[rev-vdW-DF2] Pd5In2Ge (Pbam, no. 55): density of states within about 0.4 eV of the Fermi energy = 0.369 states/eV per atom
[r2SCAN] Nb2OF4 (Im-3m) (remark: the magnetic order is undecided): magnetization M = 0.07 Bohr magnetons per atom
[r2SCAN] VNi15Sn4 (P4/mmm): real relative permittivity (n² − k²) at 633 nm = -11, dielectric loss factor ε″ at 633 nm wavelength = 24
[r2SCAN+rVV10] CuPd(110) on TaN-ended TaN(11−21) (ε-TaN structure): interfacial work of separation = 3.08 J m⁻², adhesion energy W_ad (capped at twice the metal's surface energy) = 3.08 J m⁻², Young contact angle θ_Y = 55 °, equilibrium interfacial distance d_0 = 2.03 angstrom
[HSE06] BeAg2SnTe2Se2 (C2): density ρ = 5.728 g/cm³, average distance from each atom to its closest neighbor = 2.457 angstrom, lattice constant a = 8.761 angstrom, cell length b = 11.43 angstrom, length of lattice vector c = 6.092 angstrom, lattice angle β of the conventional cell = 134.0 °
[r2SCAN] ScNb2Si2 (P4/mbm, no. 127): magnitude of C_Q(Nb) = 10.7 MHz, highest Nb NQR frequency = 1.68 MHz, electric field gradient (EFG) V_zz at silicon nuclei = 1.40 ×10²¹ V/m², asymmetry parameter of the electric field gradient at Si = 0.45
[BEEF-vdW] SrC2-I: volume per atom = 19.6 A^3/atom [experimental value: volume = 19.09 Å³/atom (diffraction)]
[r2SCAN+rVV10] La6GeS4 (Cmcm, no. 63): per-atom electron population of the occupied Ge(4p) states = 3.0, Ge 4p-band center vs. E_F (occupied states) = -1.76 eV, per-atom electron population of the occupied S(3p) states = 4.4, S 3p-band center vs. E_F (occupied states) = -4.65 eV
[HSE06] Al2TeSe2 (I41md, no. 109), H_{i}: (+/-) level relative to the valence band maximum = 1.44 eV, (+/-) level's depth below the conduction band minimum = 1.85 eV
[r2SCAN] Ta2GaC MAX phase (P63/mmc, no. 194), ε_[1-100] = +2.4%, uniaxial: wavenumber of the lowest-lying optical phonon at the Brillouin zone centre (negative if imaginary) = 63.76 cm-1
[r2SCAN+U+rVV10] MnHBr4 (P-1, no. 2): average net Bader charge per Mn atom = 1.42 e, average net Bader charge per H atom = 0.24 e, average net Bader charge per Br atom = -0.41 e
[r2SCAN+U] PbCrVO5 (C2/c, no. 15): distance between the nearest vanadium and oxygen atoms = 1.69 angstrom, distance between the nearest chromium and oxygen atoms = 1.92 angstrom, distance between the nearest lead and oxygen atoms = 2.22 angstrom
[r2SCAN+rVV10, against HSE06's band edges] rhombohedral C60 polymer (C), Zn_{C}: donor energy level below the bottom of the conduction band = 1.16 eV, deepest defect level measured from the nearest band edge = 0.16 eV
[r2SCAN+rVV10] Na2BaO2 (P-3m1): calculated E_g (direct) = 3.55 eV
[HSE06] Fe2IrCl8 (Cm, no. 8): size of the largest magnetic moment inside any iron atomic sphere = 3.89 μB, size of the largest magnetic moment inside any chlorine atomic sphere = 0.21 μB
[r2SCAN] Hf2NbMn8Al (P3m1, no. 156): volume per atom = 14.9 A^3/atom